First-principles data

r2SCAN+rVV10 run on Fm-3m NaCl(100) on Pbam Bi2Al4O9(010), fit 3 finished: interfacial work of separation = 0.195 J m⁻², shortest film–substrate distance = 2.37 angstrom, interface dipole (ID) = 1.02 eV
r2SCANh run on marcasite-type RuTe2 (Pnnm) finished: V/N = 23 Å3/atom [observed: volume = 22.66 Å³/atom (diffraction)]
DFT (LDA) run on ordered KGa₀.₅In₀.₅O₂ (P2/m, monoclinic) finished: formation energy from the elements = -2.0 eV per atom
hybrid DFT (HSE06) run on Mg₅HgS₂Te₄ (P3m1, trigonal) finished: computed E_g^dir = 1.543 eV
perturbation theory (r2SCAN) run on Ca₃SnSe₄ (P4/mmm, tetragonal) finished: high-frequency dielectric constant used as input to AMSET = 10.5
hybrid DFT (HSE06) run on LaSbO4 (P21/c), W on Sb's site finished: (0/1+) charge transition level above the VBM = 3.73 eV, donor ionization energy (0/1+) = 1.23 eV, acceptor ionization energy (1-/0) = 4.27 eV, (1-/0) charge transition level below the CBM = 0.69 eV
hybrid DFT (HSE06) run on La3YO6 (Ia-3) finished: computed electronic band gap = 4.5 eV
r2SCAN+U run on Ba₂GdMoO₆ (C2/m, monoclinic) finished: phonon contribution to the Helmholtz free energy (T = 50 K) = 50 meV atom⁻¹, phonon contribution to the Helmholtz free energy (T = 100 K) = 47 meV atom⁻¹, phonon contribution to the Helmholtz free energy (T = 200 K) = 32 meV atom⁻¹, phonon contribution to the Helmholtz free energy (T = 298 K) = 8 meV atom⁻¹, phonon contribution to the Helmholtz free energy (T = 600 K) = -103 meV atom⁻¹, phonon contribution to the Helmholtz free energy (T = 1000 K) = -308 meV atom⁻¹
r2SCAN+rVV10 run on cesium tin(IV) iodide (Cs₂SnI₆) (Fm3̄m, cubic), (111) facet finished: surface ionisation energy = 5.9 eV [observed: Cs2SnI6 (Fm-3m): surface ionisation energy = 5.94 eV (powder, 300 K, UPS)]
r2SCAN shifted to the HSE06 gap run on cuprite-type silver oxide finished: direct absorption coefficient at 589 nm = 0.11 per μm, theoretical maximum power conversion efficiency of a 0.5 μm thick solar cell from direct absorption = 3.4 %
r2SCAN+rVV10 run on amorphous In88Ga6Si6 oxide (remark: a learned potential made the glass) finished: harmonic heat capacity at 100 K = 0.170 J/g·K, harmonic heat capacity at 150 K = 0.245 J/g·K, harmonic heat capacity at 200 K = 0.302 J/g·K, harmonic heat capacity at 250 K = 0.344 J/g·K, harmonic heat capacity at 300 K = 0.374 J/g·K, harmonic heat capacity at 400 K = 0.412 J/g·K
DFT (r2SCAN) run on Fe3Ni3B2 (P21) finished: computed electronic band gap = 0.0 eV